Calculated properties

Calculations on monoclinic Li2Cu2O3 in No. 15 with r²SCAN yield a highest magnetic moment on any atom of 0.59 μ_B, a magnetisation μ_0M of 0.00 T and a magnetic energy difference ΔE = E_other − E_FM (lowest-energy other order) of -26 meV per magnetic atom.
With vdW-DF-cx, we obtain for CdI2 in R-3m a calculated bandgap of 2.0 eV. Experiment gives CdI2 (phase not stated) a band gap of 3.1 eV (bulk).
With r²SCAN, we obtain for tetragonal Th(CN2)2 in No. 123 an electronic dielectric constant of 4.68, a lowest zone-centre optical mode frequency of -108 cm-1 and a highest Γ-point phonon frequency including LO–TO splitting of 2257 cm-1.
Calculations on trigonal CsHfIO6 in No. 149 with r2SCAN+rVV10 (remark: without LO-TO splitting) yield a highest phonon wavenumber at q = 0 (without LO–TO splitting) of 701 cm-1.
Calculations on perovskite barium uranate(IV) in No. 62 with r2SCAN+rVV10 yield a highest magnetic moment on any atom of 1.64 μ_B and a magnetisation μ_0M of 0.27 T.
Calculations on triclinic Li2(NH3)CN2 in No. 1 with r2SCAN+D4 yield a V/N of 11 Å³/atom.
Calculations on hexagonal Tl2ThF6 in No. 189 with HSE yield a formation energy from the elements of -3.2 eV/atom.
With PET-OMAD-S (machine-learned potential), we obtain for B2 ScCd in No. 221 a V/N of 21 Å³/atom.
Calculations on P incorporated on the S sublattice in B1 lead sulphide (1 out of 16) with GGA-PBE yield a substitution energy of 1.6 eV.
With SevenNet-l3i5 (machine-learned potential), we obtain for PbSb2O6-type SrSb2O6 in P-31m a formation energy from the elements of -1.9 eV/atom.
With r2SCAN+rVV10, we obtain for orthorhombic Na4SnSb3 in No. 42 a crystallographic density D_x of 4.59 g/cm³, an E_coh of 2.43 eV/atom and a density of states at the Fermi energy of 0.224 per eV per atom.
With PBEsol+DMFT at 600 K, we obtain for monoclinic Cu2Mn3O8 in No. 12 (double counting: following, kelvin: 600) a DMFT magnetic-ion character of the band-edge states (lesser of the two edge values, 0 if there is no gap or a broad band defines it) of 43 %.
With r²SCAN, we obtain for Ag3F2 in Immm a crystallographic density D_x of 8.39 g/cm³, an E_coh of 3.01 eV/atom and a density of states at the Fermi energy of 0.108 per eV per atom.
Calculations on rhombohedral RbTa(BO3)2 in No. 167 with r²SCAN yield a net magnetic moment μ of 0.0 Bohr magnetons per atom.
Calculations on alpha-germanium monotelluride in No. 160 (under biaxial strain of -1% in the (0001) plane) with GGA-PBEsol yield an elastic modulus C33 of 56.53 GPa, an elastic modulus C44 of 45.59 GPa, a strain energy of 1.728 meV/atom, a mean in-plane stress (negative in compression) of -1.053 GPa, a ν_H of 0.196 and a longitudinal wave velocity of the polycrystalline aggregate of 3.792 km s⁻¹. Experiment gives unstrained GeTe (rhombohedral, R3m) a Poisson's ratio of 0.25 (ceramic, 300 K, derived from ultrasonic sound velocities) and a longitudinal speed of sound of 3.384 km/s (ceramic, 300 K, ultrasonic flaw detector).
With r2SCAN+U+rVV10, we obtain for tetragonal CuFeCl4 in No. 112 a calculated bandgap of 1.1 eV.
With r²SCAN, we obtain for shandite Rh3Sn2S2 in No. 166 (remark: the magnetic order is undecided) a net magnetic moment μ of 0.1 Bohr magnetons per atom.
Calculations on L12 Pd3Sn in No. 221 (using the Pd3Pb cell parameters) with rev-vdW-DF2 yield a Voigt–Reuss–Hill shear modulus of 45.01 GPa, a VRH-averaged elastic modulus E of 119.3 GPa, an elastic modulus C11 of 161.6 GPa, an elastic modulus C12 of 90.53 GPa, an elastic modulus C44 of 52.71 GPa and a ν_H of 0.326.
With r²SCAN, we obtain for orthorhombic Sc3Ir2Si3 in No. 63 a crystallographic density D_x of 7.51 g/cm³, a decomposition energy ΔE_d (compound minus competing phases) of 40 meV/atom, an E_coh of 6.15 eV/atom and a density of states at the Fermi energy of 0.41 per eV per atom.
Calculations on monoclinic caesium metaarsenite in No. 9 with r2SCAN+rVV10 yield a formation energy from the elements of -1.7 eV/atom.
With PET-MAD-S 1.6 (machine-learned potential), we obtain for trigonal Hf3WAl2C2 in No. 156 an elastic modulus C44 of 127.5 GPa, a ν_H of 0.190, a longitudinal wave velocity of the polycrystalline aggregate of 5.321 km s⁻¹, a polycrystalline transverse sound velocity of 3.292 km s⁻¹ and an elastic Debye temperature θ_D of 434.0 K.
With r²SCAN, we obtain for BiSbS2I2 in Pm a crystallographic density D_x of 4.81 g/cm³, a decomposition energy ΔE_d (compound minus competing phases) of 40 meV/atom and an E_coh of 2.60 eV/atom.
Calculations on CuCo2O4 in Imma with r2SCAN+rVV10 yield a V/N of 10 Å³/atom.
With r²SCAN, we obtain for β-tin elemental silicon in No. 141 an elastic modulus C13 of 70.92 GPa, an elastic modulus C33 of 171.4 GPa, an elastic modulus C44 of 67.15 GPa, a ν_H of 0.278, a longitudinal wave velocity of the polycrystalline aggregate of 7.860 km s⁻¹ and a polycrystalline transverse sound velocity of 4.359 km s⁻¹. When Si (Fd-3m) is measured, the Poisson's ratio is 0.28 (298 K), the longitudinal speed of sound is 8430 m/s and the transverse speed of sound is 5.35 km/s (298 K, isotropic average from elastic moduli).
Calculations on orthorhombic thorium(IV) selenide in No. 38 with rev-vdW-DF2 yield a formation energy from the elements of -1.8 eV/atom.
Calculations on hexagonal Ru3Al2 in No. 187 with LDA yield a calculated bandgap of 0.0 eV.
With PET-OMAD-S (machine-learned potential), we obtain for tetragonal ZnCdTe2 in No. 115 a Voigt–Reuss–Hill shear modulus of 18.05 GPa, a VRH-averaged elastic modulus E of 47.43 GPa, an elastic modulus C11 of 70.31 GPa, an elastic modulus C12 of 20.18 GPa, an elastic modulus C13 of 35.56 GPa and an elastic modulus C33 of 59.36 GPa.
With PBE+D4, we obtain for trigonal MgLi2O2 in No. 164 a static k value of 9.
With GGA-PBEsol, we obtain for D023 hafnium trialuminide a calculated bandgap of 0.0 eV. Experimentally, it has a band gap of 0 eV (metallic, no gap).
With HSE, we obtain for monoclinic Cs2Rb2MoO5 in No. 5 a calculated minimum direct energy gap of 4.23 eV.
With r2SCAN+rVV10, we obtain for rhombohedral Hg3UO6 in No. 148 a G-modulus of 17 GPa and an elastic modulus (E) of 47 GPa.
With r²SCAN, we obtain for triclinic CsPbSn in No. 1 a crystallographic density D_x of 5.42 g/cm³ and an E_coh of 2.53 eV/atom.